Compound & Symmetry & Method & Estimated Eem (Ce³⁺, 5d→4f) [eV] \\
\hline
rhombohedral Mg₂Ba₃K₂H₁₂ & R3̄m, No. 166 & an estimate of Ce³⁺'s light (r²SCAN+U ΔSCF and a learned potential's force constants, scaled to measurement) & 1.90 \\